Simulation summary

paraelectric SbSI in Pnma, on the r2SCAN+rVV10 structure by CAM-B3LYP -> calculated E_gap 4.69 eV [measured: band gap 1.89 eV (paraelectric orthorhombic Pnma, single crystal, 300 K, optical absorption spectroscopy)]
monoclinic CuAsO₄ in C2/c by HSE06 -> calculated E_gap 2.69 eV
pyrope garnet Mg₃Al₂Si₃O₁₂ by vdW-DF-cx -> calculated E_gap 5.15 eV [measured: band gap 8.7 eV (pyrope, 300 K, normal-incidence specular reflectance)]
CaAuZn₃, (100)-oriented film, about 8 Å thick, with Cu for the outermost Au by HSE06 -> calculated E_gap 0.00 eV
cubic WP₂O₇ in Pa3̄ by HSE06 -> calculated E_gap 1.57 eV
La4BiSbO4 in Cmmm by HSE06 -> calculated E_gap 0.00 eV
monoclinic AsI in C2/m by HSE06 -> calculated E_gap 1.36 eV
tetragonal Ag₂ZnBe₃Al₂Te₈ in P4̄ by HSE06 -> calculated E_gap 2.55 eV
trigonal Ba₃In₂TeO₉ in P3̄m1 by r²SCAN -> calculated E_gap 0.92 eV
Al3PSb2 in I-4m2, at 6 GPa by HSE12s -> calculated E_gap 1.39 eV
TaTi in Pmmm, 1 + 1 superlattice by PBEsol+DMFT -> calculated E_gap 0.00 eV
tetragonal Ba₂ZrTiO₆ in P4mm, 2 + 2 superlattice by HSE06 -> calculated E_gap 3.25 eV [measured: Ba2ZrTiO6 (alloy, Pm-3m): band gap 3.3 eV (diffuse reflectance)]
monoclinic MgZn₃Sb₄ in P2₁ by HSE06 -> calculated E_gap 0.67 eV
Cs3LiNp3S8 in R-3m by r2SCAN+rVV10 -> calculated E_gap 1.16 eV
trigonal USnCl₆ in P3̄1c by r2SCAN+U -> calculated E_gap 1.38 eV
tetragonal ZrScFePd in I4/mmm by HSE06 -> calculated E_gap 0.00 eV